In in I4/mmm, +2% uniaxial deformation along [001] by PBEsol+D3 → volume 24.7 Å³/atom [experiment: unstrained In (I4/mmm): volume = 26.02 Å³/atom (diffraction)]
Hf4MnFe3 in P4/mmm, at 4 GPa by GGA-PBEsol → volume 14.6 Å³/atom
K₂PdO₂ in Immm by B3PW91 → volume 16.5 Å³/atom
B2 HfRu in Pm-3m by r2SCAN meta-GGA → volume 16.8 Å³/atom [experiment: volume = 16.77 Å³/atom (diffraction)]
CoNi₇ in Fm3̄m by r2SCAN meta-GGA → volume 10.6 Å³/atom
Y6Ni2Sb in Immm by r2SCAN meta-GGA → volume 25.9 Å³/atom
RhIn₁₃Bi₁₃ in R3 by r2SCAN+rVV10 → volume 36.3 Å³/atom
CdPbHg6Se8 in Pm by revTPSS → volume 31.0 Å³/atom
Rb₂CuFeSe₄ in Fddd by r2SCAN+rVV10 → volume 27.4 Å³/atom
Li₃₁MnO₈SCl₁₅ in P4mm by r2SCAN meta-GGA → volume 13.4 Å³/atom
Rb₂TlZnCl₅ in I4/mcm by r2SCAN+rVV10 → volume 28.7 Å³/atom
La₄PtSe₃ in Cmmm, +0.5% uniaxial deformation along [010] by PET-OMAD-S (machine-learned potential) → volume 27.5 Å³/atom
PtTe3 in P-3m1 by r2SCAN+rVV10 → volume 26.5 Å³/atom
C₈H₉BrN₂O in P2₁ by r2SCAN+rVV10 → volume 9.8 Å³/atom [experiment: volume = 10.52 Å³/atom (296 K, diffraction)]
CaLaMgTaO₆ in P2₁ by r2SCANh → volume 12.3 Å³/atom
Cs₂MnAs₂O₆ in P2₁ by r2SCAN+U → volume 21.0 Å³/atom